Simulation summary

NaLiHgSiSe4 (space group I-4, tetragonal) by PBEsol+D3(BJ) -> average volume per atom 24.8 A^3/atom
stannite CZGeSe (space group I-42m, tetragonal), uniaxial [100] strain of -3.6% by DFT-r2SCAN -> average volume per atom 21.6 A^3/atom; vs expt.: unstrained Cu2ZnGeSe4 (I-42m): volume 21.73 Å³/atom (diffraction)
LaHfBiO6 (space group P312, trigonal) by DFT-HSE06 -> average volume per atom 15.1 A^3/atom
Bi3TaO7 (space group C222_1, orthorhombic) by DFT-r2SCAN -> average volume per atom 14.9 A^3/atom
Rb2LiCu3F12 (space group R-3m, rhombohedral) by DFT-r2SCAN -> average volume per atom 14.0 A^3/atom
IrPdMg2 (space group Fm-3m, cubic) by DFT-PBEsol -> average volume per atom 15.0 A^3/atom
Y2Pt2Te5 (space group C2/m, monoclinic) by r2SCAN+rVV10 -> average volume per atom 29.5 A^3/atom
TlAgV2O6 (space group C2/c, monoclinic) by DFT-r2SCAN -> average volume per atom 15.5 A^3/atom; vs expt.: volume 15.63 Å³/atom (diffraction)
Ca3MgAl (space group Pm-3m, cubic) by DFT-r2SCAN -> average volume per atom 31.3 A^3/atom
ordered HgSe0.5Te0.5 (space group R3m, rhombohedral), biaxially strained by +1.5% in the (11-20) plane by DFT-HSE06 -> average volume per atom 32.9 A^3/atom
Ga2SiS (space group I-42d, tetragonal) by r2SCAN+rVV10 -> average volume per atom 21.3 A^3/atom
Ba6SbSe4 (space group Cmcm) by r2SCAN+rVV10 -> average volume per atom 39.0 A^3/atom
Hf3PtSe8 (space group P-3m1, trigonal) by r2SCAN+D3(BJ) -> average volume per atom 24.2 A^3/atom
rock-salt lutetium monosulfide by PET-MAD-S 1.6 (machine-learned potential) -> average volume per atom 19.4 A^3/atom; vs expt.: volume 19.21 Å³/atom (diffraction)
CrMoAs2 (space group Pmc2_1, orthorhombic), under 8 GPa pressure by CHGNet 0.3.0 (machine-learned potential) -> average volume per atom 14.8 A^3/atom
SrFePuO6 (space group P-31c) by r2SCAN+U -> average volume per atom 14.7 A^3/atom
diindium trisulfide (space group Cmc2_1, orthorhombic) by r2SCAN+rVV10 -> average volume per atom 23.8 A^3/atom; vs expt.: In2S3 (R-3c): volume 21.83 Å³/atom (diffraction)
NbInO2 (space group R-3m, rhombohedral) by MACE-MPA-0 (machine-learned potential) -> average volume per atom 14.5 A^3/atom
Sr2GeS3 (space group C2/c) by SevenNet-l3i5 (machine-learned potential) -> average volume per atom 26.3 A^3/atom
Ca2La2MgTi3O12 (space group P1, triclinic) by DFT-r2SCAN -> average volume per atom 11.7 A^3/atom
ZnCdSn4O6 (space group Pm, monoclinic), under 2.5 GPa pressure by DFT-r2SCAN -> average volume per atom 16.7 A^3/atom
Ni2SnPb7 (space group C2, monoclinic) by DFT-r2SCAN -> average volume per atom 27.1 A^3/atom
InAl5P3Sb3 (space group P3m1, trigonal), biaxially strained by +1.6% in the (0001) plane by PET-OMat-S (machine-learned potential) -> average volume per atom 26.7 A^3/atom
TiNi3PtAl (space group I4/mmm, tetragonal) by DFT-r2SCAN -> average volume per atom 12.4 A^3/atom